{"formula": "Hg5 La2 Pd3(110) slab", "sg": "Ibam", "xc": "r2SCAN", "work function φ [eV]": 3.7}
{"formula": "Cu4 Hf3 Si4(001) slab", "sg": "Immm", "case": "outermost layer a half-occupied layer of Hf, subsurface HfSi2", "xc": "r2SCAN", "work function φ [eV]": 3.4}
{"formula": "Mo1 Ru3(010) slab", "sg": "Pmmn", "case": "outermost layer 2 Ru, subsurface MoRu", "xc": "r2SCAN", "work function φ [eV]": 4.5}
{"formula": "Ba1 Cu1(11-20) slab", "sg": "R-3m", "case": "film thickness 6.6 Å", "xc": "SG4", "work function φ [eV]": 2.4, "observed": "Ba1 Cu1 (P63/mmc): work function = 2.5 eV"}
{"formula": "FePtSb4", "sg": "P2/m", "case": "(10-1) surface", "xc": "r2SCAN", "work function φ [eV]": 4.5}
{"formula": "Al2 Co1 Y1(001) slab", "sg": "Cmcm", "case": "outermost layer Al, subsurface YCo", "xc": "r2SCAN", "work function φ [eV]": 4.0}
{"formula": "Al3 Co1 Ta2(0001) slab", "sg": "R-3m", "case": "outermost layer Ta, subsurface Co", "xc": "r2SCAN", "work function φ [eV]": 4.2}
{"formula": "ordered Rb0.5K0.5Au(010) slab", "sg": "Amm2", "case": "film thickness 14.1 Å", "xc": "LDA", "remark": "doubtful", "work function φ [eV]": 2.8}